Simulation summary

According to G0W0 with spin-orbit coupling, CsSnIBr2 in P4/mbm has a computed band gap of 1.31 eV. Experimentally, CsSnIBr2 (alloy, Pm-3m) has a band gap of 1.65 eV (optical absorption onset). According to DD-r²SCANH, ScAl(OH)6 in P21 has a computed band gap of 9.29 eV. According to r²SCAN, delafossite CuAlO2 in R-3m has a computed band gap of 2.25 eV. According to HSE06, BiBO3 in Cc has a computed band gap of 4.58 eV.